Calculated properties

## Mn5Ge3 (manganese germanide) (space group P63/mcm)
GGA-PBEsol results
a-axis resistivity at 300 K: 110 micro-ohm cm
resistivity ρc at T = 300 K: 78 micro-ohm cm
experiment: resistivity = 245 μΩ cm (single crystal, 320 K, PPMS resistivity)

## NaSr3TaO6 (sodium strontium tantalum oxide) (space group R-3c), electrons
HSE06 + SOC results
Seebeck coefficient at 300 K and a carrier concentration of 1e+18 cm⁻³: -630 μV K⁻¹
Seebeck coefficient at 300 K and a carrier concentration of 1e+19 cm⁻³: -432 μV K⁻¹
Seebeck coefficient at 300 K and a carrier concentration of 1e+20 cm⁻³: -240 μV K⁻¹
Seebeck coefficient at 300 K and a carrier concentration of 1e+21 cm⁻³: -84 μV K⁻¹

## IrGe (iridium germanide) (space group P213)
rSCAN results
N(E) within ~0.2 eV of EF: 0.170 states/eV per atom

## K2PdC2 (potassium palladium carbide) (space group P-3m1)
r²SCAN + SOC results
intrinsic Seebeck coefficient at 900 K with DOS scattering: -727 μV K⁻¹

## NbNiB3 (niobium nickel boride) (space group Cmcm), (131) face, spin polarisation off
GGA-PBEsol results
vacuum work function: 4.69 eV

## C7H6N4S3 (space group P21)
HSE06 results
calculated minimum direct energy gap: 1.79 eV
calculated electronic band gap Eg with SOC included: 1.79 eV

## Zr0.79Si0.08B0.13 amorphous alloy
r²SCAN results
remark: a learned potential made the glass
density: 6.19 g/cm3

## BaPd4B (space group Pnma)
r²SCAN results
principal EFG component Vzz at the Ba site: -10.2 ×10²¹ V/m²
electric field gradient asymmetry η at the barium nucleus: 0.86
absolute value of the nuclear quadrupole coupling constant of barium: 58.0 MHz
highest Ba NQR frequency: 32.4 MHz
principal EFG component Vzz at the B site: -0.64 ×10²¹ V/m²
electric field gradient asymmetry η at the boron nucleus: 0.52

## Ba2Fe3B5 (barium iron boride) (space group C2)
r²SCAN results
PDOS(EF) of barium 5d orbitals per eV per atom of Ba: 0.31
PDOS(EF) of iron 3d orbitals per eV per atom of Fe: 0.79
PDOS(EF) of boron 2p orbitals per eV per atom of B: 0.16

## SrVO6P (space group P21/c), holes
r²SCAN + SOC results
Seebeck coefficient at 600 K and a carrier concentration of 1e+18 cm⁻³: 758 μV K⁻¹
Seebeck coefficient at 600 K and a carrier concentration of 1e+19 cm⁻³: 560 μV K⁻¹
Seebeck coefficient at 600 K and a carrier concentration of 1e+20 cm⁻³: 362 μV K⁻¹
Seebeck coefficient at 600 K and a carrier concentration of 1e+21 cm⁻³: 171 μV K⁻¹

## Mg4HgZnTe6 (magnesium mercury zinc telluride) (space group P3m1)
r²SCAN results
wavenumber of the lowest-lying optical phonon at the Brillouin zone centre (negative if imaginary): 18.26 cm^-1

## AgCu5 intermetallic (space group Cmmm), (010) face, 21.9 Å thick layer
r²SCAN+SOC results
remark: doubtful: it includes the strain energy of another functional's geometry
surface energy: 1.78 J/m^2

## C19H18N2O (space group Cc)
r²SCAN+rVV10 results
VB1–VB2 splitting: 0.00 eV

## Mg2MnP2O8 (space group P21/c)
harmonic phonons (r²SCAN+U, with PBEsol+U's Born charges) results
minimum Γ-point optical phonon frequency using r2SCAN with a Hubbard U correction (imaginary modes negative): 89 cm^-1
centroid of the r2SCAN+U phonon DOS: 484 cm^-1
zero-point vibrational energy (ZPVE) calculated with r2SCAN+U: 90.0 meV per atom
phonon ω_max (r2SCAN+U): 1183 cm^-1
volumetric specific heat at 298 K from r2SCAN+U harmonic phonons: 2.15 MJ/(m³·K)

## RuOF (space group P42/m)
r²SCAN results
E above hull: 72 meV per atom
cohesive energy: 4.73 eV per atom
density: 6.53 g/cm3

## La6CP2S3 (space group C2/m)
r²SCAN+rVV10 results
reflectance dip wavelength: 740 nm
dip reflectivity R_dip: 15 %

## Au4Ga3Sn3 (space group P3m1)
r²SCAN results
reflectance at 450 nm: 77 %
reflectance at 550 nm: 77 %
reflectance at 633 nm: 77 %
reflectance at 650 nm: 76 %

## Lu2ScInN (lutetium scandium indium nitride) (space group P4/mmm)
GGA-PBEsol results
mean atomic volume: 19.0 A^3/atom

## RhO2/α-Ga2O3(11-20) interface
r²SCAN with HSE06 band edges results
remark: this method failed its lab check
Ec − EF at the interface: 2.32 eV
EF − Ev at the interface: 2.30 eV

## CaPt2ZnSi2 (calcium platinum zinc silicide) (space group P-3m1)
r²SCAN results
PDOS(EF) of calcium 3d orbitals per eV per atom of Ca: 0.23
PDOS(EF) of platinum 5d orbitals per eV per atom of Pt: 0.19
PDOS(EF) of zinc 3d orbitals per eV per atom of Zn: 0.016
PDOS(EF) of silicon 3p orbitals per eV per atom of Si: 0.36

## Ba5Eu (space group Cmmm)
r²SCAN results
magnetisation μ0M: 0.26 T
DOS spin polarization at EF: 2 %

## C11H16N2O3 (space group P-1)
r²SCAN + SOC results
energy separation of the spin-split valence bands: 0.00 meV
linear spin-splitting coefficient for holes: 0.00 eV Å
conduction-band spin splitting: 0.00 meV
linear spin-splitting coefficient of the conduction band: 0.00 eV Å

## Ta5CrFe4 intermetallic (space group P4/mmm)
r²SCAN results
elastic constant C11: 360 GPa
elastic constant C12: 146 GPa
elastic constant C13: 141 GPa
elastic constant C33: 347 GPa
elastic constant C44: 78.4 GPa
elastic constant C66: 79.6 GPa

## SrPtGa2Ge (space group Imm2)
r²SCAN results
density of states at the Fermi level: 0.33 per eV per atom